r2SCAN run on orthorhombic Y6ScIn5 (#71) finished: formation enthalpy = -0.52 eV/atom
r²SCAN+rVV10 with HSE06 band edges run on defect chalcopyrite CdAl2Te4 (I-4), Al vacancy, site 2b at 0 0 0.5 (remark: further charges may be stable) finished: (0/−1) defect level above the top of the valence band = 0.56 eV, (0/−1) defect level below the bottom of the conduction band = 2.01 eV, (−2/−3) defect level above the top of the valence band = 1.75 eV, (−2/−3) defect level below the bottom of the conduction band = 0.83 eV
r²SCAN+rVV10 run on orthorhombic La5Ge2Se2 (#64) finished: ωp = 1.87 eV, Fermi velocity vF (rms) = 2.59 ×10⁵ m/s, product of resistivity and mean free path = 38.7 ×10⁻¹⁶ Ω m², minimum plasma frequency = 1.53 eV, largest principal plasma frequency = 2.07 eV, ρ0λ along the best axis = 31.1 ×10⁻¹⁶ Ω m²
MVS run on Co4Ga3Ge (R-3m), on the lattice of Co4Ga3Sn finished: net magnetic moment μ = 0.30 μ_B/atom
r²SCAN+rVV10 run on NaAc2InTe4 (P2/m) finished: VB1–VB2 splitting = 1.35 eV
r2SCAN run on Dy2MgSi2 (P4/mbm) finished: bare Drude plasma energy = 2.77 eV, lowest of the three principal unscreened plasma energies = 2.44 eV, lowest volume plasmon energy Ep = 14.85 eV, fraction of incident sunlight absorbed by an opaque specimen = 53 %, fraction of daylight transmitted by a 10-nm-thick film = 23 %, width of the hyperbolic frequency range = 0.00 eV
rVV10 run on Li2HfCl6 (R-3), -1% uniaxial strain along [11-20] finished: min. optical phonon freq. at Γ (imag. as negative) = 82.90 cm^-1
OFR2 run on NbIr (P4/mmm), -0.5% uniaxial strain along [100] finished: V/N = 15.6 A^3/atom [experimental value: unstrained NbIr (P4/mmm): volume = 15.67 Å³/atom (diffraction)]
r2SCAN run on tetragonal RbCuMnS2 (#119) finished: Rb 4p electron count per atom (filled states) = 6.0, occupied Rb 4p band centre relative to the VBM = -11.43 eV, Cu 3d electron count per atom (filled states) = 9.8, occupied Cu 3d band centre relative to the VBM = -1.83 eV, Mn 3d electron count per atom (filled states) = 5.5, occupied Mn 3d band centre relative to the VBM = -2.51 eV
r2SCAN run on Bi2In2S5O (P1) finished: min. optical phonon freq. at Γ (imag. as negative) = 44.41 cm^-1, average high-frequency dielectric constant = 8.898, orientationally averaged refractive index in the long-wavelength limit = 2.983
r2SCAN run on Nb2SnC MAX phase finished: compression modulus = 171 GPa [experimental value: bulk modulus = 180 GPa (211 MAX phase, hexagonal, powder, 300 K, high-pressure synchrotron XRD in DAC)]
HSEsol run on Hf3S4Se2 (P31m), sheet, 4 layers (remark: doubtful) finished: E_vac − E_CBM = 4.95 eV
r2SCAN run on Nb3Ir (Pm-3n) finished: bare Drude plasma energy = 4.14 eV, lowest volume plasmon energy Ep = 13.92 eV, negative of the ratio of the real to the imaginary part of the permittivity at 633 nm = 0.14, fraction of incident sunlight absorbed by an opaque specimen = 34 %, fraction of daylight transmitted by a 10-nm-thick film = 11 %, average imaginary part of the interband relative permittivity (800–2500 nm) = 61
PBEsol run on cubic AuInSn (#216), neutral antisite indium on the gold sublattice, 24-atom cell, from the pure elements finished: energy of formation = 1.12 eV
r²SCAN+rVV10 run on ZnIn2SnAs4 (I-42m) finished: formation enthalpy = -0.30 eV/atom
AM05 run on orthorhombic CaPb2F6 (#71) finished: me* = 0.75 mₑ
r²SCAN+U run on Pr0.75Y0.25VO3 (#62), substitutionally disordered alloy finished: mixing energy = 8.2 meV/atom, solid-solution interaction parameter W = 0.219 eV per shared site, net spin magnetization excluding the 4f contribution = 0.40 μ_B/atom, crystallographic density Dx = 6.33 g/cm3, deviation from Vegard's law, (V − V_Vegard)/V_Vegard = 0.2 %
r2SCAN run on YAgSn (P63mc), (10-10) surface, ending in half a plane of Y over AgSn finished: surface energy γ = 1.43 J m-2
r2SCAN run on tetragonal Cr2Mn3Al (#123), +1.5% biaxial strain in the (100) plane finished: density of states N(E) averaged over approximately EF ± 0.2 eV = 0.507 states/eV per atom, strain energy = 7.815 meV/atom, average in-plane stress (tensile positive) = 7.369 GPa
r2SCAN run on trigonal BaMg5As4 (#164) finished: u_rms,∥c(Ba, 298 K) = 0.099 angstrom, 298 K rms displacement ⟨u_⊥c²⟩^(1/2) of barium atoms = 0.096 angstrom, u_rms,∥c(Mg, 298 K) = 0.112 angstrom, 298 K rms displacement ⟨u_⊥c²⟩^(1/2) of magnesium atoms = 0.117 angstrom, u_rms,∥c(As, 298 K) = 0.092 angstrom, 298 K rms displacement ⟨u_⊥c²⟩^(1/2) of arsenic atoms = 0.093 angstrom
r²SCAN+rVV10 run on monoclinic AuRuTe4 (#10) finished: electric field gradient (EFG) Vzz at ruthenium nuclei = 3.54 ×10²¹ V/m², Ru quadrupolar asymmetry parameter ηQ = 0.64, unsigned quadrupole coupling constant (QCC) of Ru = 39.4 MHz, highest-frequency Ru NQR line = 11.1 MHz
r2SCAN run on tetragonal Ni9Al2Sb (#123) finished: Ni 3d electron count per atom (filled states) = 8.9, band center ε_3d − EF of occupied Ni states = -2.05 eV, Al 3p electron count per atom (filled states) = 2.4, band center ε_3p − EF of occupied Al states = -4.33 eV, Sb 5s electron count per atom (filled states) = 1.6, band center ε_5s − EF of occupied Sb states = -10.91 eV
r2SCAN run on orthorhombic ScAgGa (#44) finished: stiffness coefficient c44 = 46.2 GPa, stiffness coefficient c55 = 56.5 GPa, stiffness coefficient c66 = 44.0 GPa
HSE06 run on La2CuRhO6 (P21/c) finished: size of the largest magnetic moment inside any copper atomic sphere = 0.96 μB, size of the largest magnetic moment inside any rhodium atomic sphere = 0.20 μB, size of the largest magnetic moment inside any oxygen atomic sphere = 0.15 μB
r²SCAN+rVV10 run on Au (111) [Fm-3m]/MgO (100) [Fm-3m] junction, lattice match 2 (remark: this method failed a lab check: work of separation) finished: ideal work of separation = 0.746 J m-2
r²SCAN+rVV10 and r²SCAN run on rhombohedral Tl3AsS3 (#160) finished: αe = 1.15, electron polaron binding energy = 22 meV, polaron mass for electrons = 0.47 mₑ, αh = 1.41, E_bind of the hole polaron = 28 meV, polaron mass for holes = 0.79 mₑ
r²SCAN+U run on monoclinic Na5PuO6 (#12) finished: net magnetic moment μ = 0.08 μ_B/atom
r2SCAN run on hexagonal Y3PtGa5 (#189) finished: ε2 at 3 eV excluding the intraband (Drude) term = 19, ε2 at 5 eV excluding the intraband (Drude) term = 9.1
r²SCAN+rVV10 run on B1 KBr finished: ΔE_hull = 0.0 meV/atom, atomisation energy per atom = 3.18 eV/atom, crystallographic density Dx = 2.83 g/cm3 [experimental value: cohesive energy = 3.05 eV per atom, density = 2.76 g/cm³ (single crystal, 300 K)]
r2SCAN run on Sr2NpPuN4 (P2/m) finished: atomisation energy per atom = 5.14 eV/atom, crystallographic density Dx = 8.89 g/cm3, formation energy with SOC = -1.367 eV/atom
r2SCAN run on orthorhombic InVO4 (#63), -1.5% biaxial strain in the (100) plane finished: strain energy = 2.304 meV/atom, average in-plane stress (tensile positive) = -1.832 GPa
r2SCAN run on rhombohedral Sc2Ni3Ru (#166) finished: DOS at the Fermi level = 0.87 per eV per atom